Calculated properties

At the r2SCAN+rVV10 level, trigonal RbNi6In3Sb2 in #164 shows a V/N of 19 Å^3/atom. Measurements on unstrained UPSe (P4/nmm) find a volume of 21.30 Å³/atom (diffraction). At the HSE level, tetragonal UPSe in #129 (uniaxial strain ε = +0.8% along [001]) shows a V/N of 21 Å^3/atom.